Crystal  Method  Calculated smallest direct gap [eV]  Calculated band gap including spin-orbit coupling [eV]  expt.
orthorhombic antiperovskite Ba3GeO  hybrid DFT (HSE06)  0.64  0.63  optical gap 0.58 eV (at an unstated temperature, by diffuse reflectance, on a polycrystal)